{"compound": "B4 Fe3 Mn2", "space_group": "Immm", "method": "PBEsol, quasi-harmonic to first order, at constant pressure, with the electrons' part, if any", "heat capacity at constant pressure at 300 K by PBEsol [J/(mol K)]": 168.3}
{"compound": "rocksalt strontium telluride (SrTe)", "space_group": "Fm3̄m", "method": "PBE", "mean linear expansion coefficient α at 300 K [ppm/K]": 16.56, "Grüneisen parameter at 300 K": 1.500, "constant-pressure heat capacity at 300 K [J/(mol K)]": 50.12, "entropy at 298.15 K [J/(mol K)]": 94.08}
{"compound": "CaLu2Ag2S5", "space_group": "C2/m", "method": "a learned potential, harmonic, at constant volume, on a structure that the potential relaxed and DFT didn't", "harmonic phonon heat capacity at 298 K calculated with a machine-learned potential [J/(mol K)]": 233}
{"compound": "zincblende aluminum nitride (AlN)", "method": "PET-OMAD-S (machine-learned potential)", "mean linear expansion coefficient α at 300 K [ppm/K]": 3.201, "Grüneisen parameter at 300 K": 0.765, "constant-pressure heat capacity at 300 K [J/(mol K)]": 30.90, "entropy at 298.15 K [J/(mol K)]": 21.14, "observed": "AlN (P63mc): standard entropy = 5 cal/(mol K) (298 K); AlN (hexagonal, P63mc): linear thermal expansion coefficient = 5.7 10⁻⁶/K; AlN (wurtzite, P63mc): heat capacity = 30.6 J/(mol K) (300 K)"}
{"compound": "Ag1 Cs2 S4 Ta1", "space_group": "C2", "method": "PET-MAD, harmonic, on a structure that the potential relaxed and DFT didn't", "edge ratio ν_high/ν_low of the lowest-lying vibrational band gap predicted by an ML potential (1 for a gapless spectrum)": 1.23, "ZPE (MLIP) [meV per atom]": 28.7, "vibrational entropy at 298 K from a machine-learning potential [J/(mol K)]": 340.8}
{"compound": "aluminum antimonide (AlSb)", "method": "PET-OMAD-S (machine-learned potential)", "mean linear expansion coefficient α at 300 K [ppm/K]": 2.537, "Grüneisen parameter at 300 K": 0.293, "constant-pressure heat capacity at 300 K [J/(mol K)]": 45.50, "entropy at 298.15 K [J/(mol K)]": 65.10, "observed": "linear thermal expansion coefficient = 4.88 10⁻⁶/K (zincblende), Grüneisen parameter = 0.6 (high-temperature value, thermal expansion), heat capacity = 11.07 cal/(mol K) (298 K), standard entropy = 63 J/(mol K) (zincblende, 298 K)"}
{"compound": "δ′-niobium nitride (NbN)", "space_group": "P6₃/mmc", "method": "PBEsol", "entropy at 298.15 K [J/(mol K)]": 30.76, "observed": "NbN (phase not stated): standard entropy = 34.5 J/(mol K) (298 K)"}
{"compound": "NaCl-type yttrium monotelluride (YTe)", "system": "at: X", "method": "r2SCAN+rVV10, harmonic", "upper edge divided by lower edge of the lowest-frequency gap in the r2SCAN phonon spectrum (set to 1 without a gap)": 1.06, "zero-point vibrational energy (ZPVE) from the r2SCAN meta-GGA [meV per atom]": 20.4, "S_vib(298 K, r2SCAN) [J/(mol K)]": 89.8, "DFT-r2SCAN lowest phonon wavenumber at the X point of the Brillouin zone (< 0 if imaginary) [cm^-1]": 10}
{"compound": "rocksalt sodium bromide (NaBr)", "system": "6 GPa", "method": "PBEsol", "mean linear expansion coefficient α at 300 K [ppm/K]": 17.68, "Grüneisen parameter at 300 K": 1.400, "constant-pressure heat capacity at 300 K [J/(mol K)]": 48.50, "entropy at 298.15 K [J/(mol K)]": 72.86, "observed": "NaBr (Fm-3m) at ambient pressure: linear thermal expansion coefficient = 42 10⁻⁶/K (300 K), heat capacity = 52.3 J/(mol K) (298.15 K), standard entropy = 87.2 J/(mol K) (298 K); NaBr (rock salt, Fm-3m) at ambient pressure: Grüneisen parameter = 1.672 (300 K)"}
{"compound": "rock-salt SrO", "space_group": "Fm-3m", "method": "PBE", "mean linear expansion coefficient α at 300 K [ppm/K]": 14.34, "Grüneisen parameter at 300 K": 1.712, "constant-pressure heat capacity at 300 K [J/(mol K)]": 46.22, "entropy at 298.15 K [J/(mol K)]": 56.54, "observed": "linear thermal expansion coefficient = 13.53 10⁻⁶/K (cubic, 298 to 1273 K), Grüneisen parameter = 1.733 (rock salt, 296 K, thermodynamic, from expansion, bulk modulus and heat capacity), heat capacity = 45 J/(mol K) (298 K), standard entropy = 54.4 J/(mol K) (298.15 K, evaluated compilation)"}
{"compound": "As1 Cu1 Yb1", "space_group": "P6₃/mmc", "method": "PBEsol, quasi-harmonic to first order, at constant pressure, with the electrons' part, if any", "heat capacity at constant pressure at 300 K by PBEsol [J/(mol K)]": 75.0}
{"compound": "Cs2Se", "space_group": "P4/nmm", "method": "a learned potential, harmonic, at constant volume, on a structure that the potential relaxed and DFT didn't", "harmonic phonon heat capacity at 298 K calculated with a machine-learned potential [J/(mol K)]": 74.1, "observed": "Cs2Se (phase not stated): heat capacity = 76 J/(mol K) (powder, 298.15 K, from fit to data measured from 310 K, differential scanning calorimetry)"}
{"compound": "hexagonal WC", "space_group": "P-6m2", "method": "PBEsol", "lowest ω_opt(Γ) (< 0 if imaginary) [cm^-1]": 589.5, "mean linear expansion coefficient α at 300 K [ppm/K]": 3.424, "linear thermal expansivity normal to the c-axis at 300 K [ppm/K]": 3.586, "αc at 300 K [ppm/K]": 3.101, "Grüneisen parameter at 300 K": 1.488, "constant-pressure heat capacity at 300 K [J/(mol K)]": 35.18, "observed": "linear thermal expansion coefficient = 5.2 10⁻⁶/K (hexagonal, 293 to 2073 K), linear thermal expansion coefficient = 5.2 10⁻⁶/K (hexagonal, in the basal plane, 273 to 2673 K), linear thermal expansion coefficient = 4.9 10⁻⁶/K (along c), heat capacity = 37.2 J/(mol K)"}
{"compound": "Al1 Cd1 Ga1 S4", "space_group": "I4̄", "method": "a learned potential, harmonic, on a structure that the potential relaxed and DFT didn't", "edge ratio ν_high/ν_low of the lowest-lying vibrational band gap predicted by an ML potential (1 for a gapless spectrum)": 1.15, "ZPE (MLIP) [meV per atom]": 45.2, "vibrational entropy at 298 K from a machine-learning potential [J/(mol K)]": 194.6}
{"compound": "Li1 O6 V1 W1", "space_group": "R3", "method": "PBEsol, harmonic", "PBEsol first phonon gap edge ratio (upper/lower, 1 if gapless)": 1.34, "PBEsol zero-point energy [meV per atom]": 73.8, "harmonic lattice entropy at 298 K from PBEsol phonons [J/(mol K)]": 158.4}
{"compound": "Cd3 Ga1 Sb3", "space_group": "P2₁/c", "method": "PET-MAD, harmonic, at constant volume, on a structure that the potential relaxed and DFT didn't", "harmonic phonon heat capacity at 298 K calculated with a machine-learned potential [J/(mol K)]": 170.1}